compound, space group, system, theory, remark, result, experiment
BaMgAu2Zn (100), I-4m2, 4.3 Å film, PBEsol, -, work function Φ 2.93 eV, -
scheelite-type PbWO4, I41/a, -, r2SCANh, -, average volume per atom 15.0 Å³ per atom, "volume = 14.87 Å³/atom (1 K, diffraction)"
VZn5, Cmmm, -, r2SCAN, -, magnetic moment 0.00 μB per atom, -
CaLa2Mn3O9, P-3c1, -, r2SCAN+U, -, principal component of the electric field gradient at the calcium site 2.69 ×10²¹ V/m²; η_Q(Ca) 0.00; magnitude of C_Q(Ca) 2.65 MHz; highest NQR transition frequency for Ca 0.568 MHz; principal component of the electric field gradient at the lanthanum site 5.86 ×10²¹ V/m²; η_Q(La) 0.00, -
Au5In, Cmmm, -, r2SCAN, -, mean interband ε″ (800–2500 nm) 26, -
Al7NP6, I-4m2, -, PBEsol, -, average volume per atom 18.6 Å³ per atom, -
IrNiO4 (001), P2/c, 10.0 Å film, HSE06, doubtful, calculated band gap 0.59 eV, -
Ta2NiS5, Cmcm, -, r2SCAN+rVV10, -, Ni 3d orbital occupancy per atom 8.7; normalized first moment of the occupied Ni 3d projected density of states about E_F -2.38 eV; Ta 5d orbital occupancy per atom 3.7; S 3p orbital occupancy per atom 4.5; normalized first moment of the occupied S 3p projected density of states about E_F -3.88 eV, -
Sc4Ge3O12, P-1, -, r2SCAN, -, modulus of rigidity 101 GPa; Young's modulus 260 GPa, -
(ZrO2)0.78(Y2O3)0.22 glass, -, -, r2SCAN+rVV10, a learned potential made the glass, mass per unit volume 5.45 g/cc, -
RbPbMn2Cl8, P-3, -, r2SCAN+U+rVV10, -, Mn-projected spin moment magnitude from a calculation with spin-orbit coupling 4.18 Bohr magnetons; spin contribution to the total magnetic moment with SOC 9.00 μB per formula unit, -
M-LiTa3O8, -, -, r2SCAN, -, clamped-ion permittivity ε_∞ computed with the r2SCAN functional 4.74, -
CsScSn2Cl8, P-3, -, r2SCAN+rVV10, -, heat of formation -1.84 eV atom⁻¹, -
Ag3PdNi, P2/m, at 8 GPa, LDA, -, density of electronic states g(E) within roughly 0.2 eV on either side of the Fermi level 0.542 states/eV per atom, -
Ca8Au2Sn, C2/m, 119Sn Mössbauer spectrum, r2SCAN, -, Sn Mössbauer isomer shift with respect to CaSnO3 or SnO2 1.87 mm/s; Mössbauer quadrupole splitting of tin -0.79 mm/s; principal component of the electric field gradient at the tin site 8.92 ×10²¹ V/m²; η_Q(Sn) 0.68, -
Ba4Mg5La (110), P4/mmm, 11.8 Å film, r2SCAN+SOC, -, work function Φ 2.53 eV, -
amorphous Zr76Ba17Ti7 oxide, -, -, r2SCAN+rVV10, a learned potential made the glass, mass per unit volume 5.36 g/cc, -
Ni9InSb2, P4/mmm, -, r2SCAN, -, calculated E_gap with SO coupling 0.00 eV, -
Zn8SeTe7, P3m1, -1% biaxial strain in the (10-10) plane, r2SCAN, -, frequency of the lowest Γ-point optical mode (negative values denote imaginary frequencies) 20.98 cm^-1, -
Y3Ir4Pb2, I4/mmm, -, r2SCAN, -, modulus of rigidity 13 GPa; Young's modulus 37 GPa, -
WNi3Rh, P21/m, -, r2SCAN, -, Drude plasma energy ħΩ_p 2.54 eV; RMS Fermi velocity 1.95 ×10⁵ m/s; bulk resistivity × electron mean free path 16.4 ×10⁻¹⁶ Ω m²; lowest Drude plasma frequency 1.89 eV; ħω_p (max) 3.21 eV; product of resistivity and electron mean free path along the most favourable axis 11.2 ×10⁻¹⁶ Ω m², -
UC10O2N2H10Cl4, P-1, -, r2SCAN+rVV10, -, energy spacing of the two uppermost valence bands 0.13 eV, -
Sc6GaP2S3, C2/m, -, r2SCAN, -, Sc-3d N(E_F) per eV per Sc atom 0.41; Ga-4s N(E_F) per eV per Ga atom 0.003; Ga-4p N(E_F) per eV per Ga atom 0.34; P-3p N(E_F) per eV per P atom 0.058; S-3p N(E_F) per eV per S atom 0.051, -
Li3AuO2, P42/mnm, -, r2SCAN, -, E_above_hull 57 meV atom⁻¹; cohesive energy (E_coh) 3.83 eV atom⁻¹; theoretical density 5.80 g/cc; formation enthalpy with spin-orbit coupling -1.526 eV atom⁻¹, -
Sr5GeSb2, Pnma, -, r2SCAN+rVV10, -, energy spacing of the two uppermost valence bands 0.00 eV, -
rock-salt RbCl, Fm-3m, on the r2SCAN+rVV10 structure, G0W0@r2SCAN, -, calculated band gap 8.33 eV, band gap = 8.3 eV
(SiO2)0.974(La2O3)0.026 glass, -, -, r2SCAN+rVV10, a learned potential made the glass; the cells have voids; this method failed its lab check; its conductivities tend to be low, "thermal conductivity (Allen-Feldman, 100 K) 0.426 W/m·K; thermal conductivity (Allen-Feldman, 150 K) 0.592 W/m·K; thermal conductivity (Allen-Feldman, 200 K) 0.708 W/m·K; thermal conductivity (Allen-Feldman, 250 K) 0.792 W/m·K; thermal conductivity (Allen-Feldman, 400 K) 0.945 W/m·K; thermal conductivity (Allen-Feldman, 500 K) 1.00 W/m·K", -
TiWZn, P4/nmm, -, r2SCAN, -, imaginary dielectric function ε_2 (interband only) at 3 eV 23; imaginary dielectric function ε_2 (interband only) at 5 eV 13, -
Sb3AsN4O4, P1, -, r2SCAN, -, "mean electronic dielectric constant ε_∞ 3.895; n_avg (long-wavelength limit, mean over directions) 1.974", -
Mg4GeSi, R-3m, at 600 K, r2SCAN, -, phonon thermal conductivity 3.4 W/m·K; isotopically pure lattice thermal conductivity 3.5 W/m·K; phonon thermal conductivity κ_ph in grains of size 100 nm 2.8 W/m·K; lattice thermal diffusivity 1.8 mm²/s; C_V per unit volume 1.89 MJ/(m³ K); heat-capacity-weighted anharmonic phonon linewidth as a percentage of frequency 2.9, -
ZrTiPt, Imma, -, PBEsol+DMFT, -, largest local d moment surviving at long times in the paramagnet 0.155 Bohr magnetons; largest instantaneous d-shell moment m_inst 1.617 Bohr magnetons; m*/m_band 1.091, -
C11H7ClFN3O, P-1, -, r2SCAN+rVV10 shifted to the HSE06 gap, -, refractive index at 589 nm for light polarized at 35° to b 1.51; refractive index at 589 nm for light polarized at 16° to a 1.90; 589 nm refractive index for polarization 52° off the c-axis 2.13, -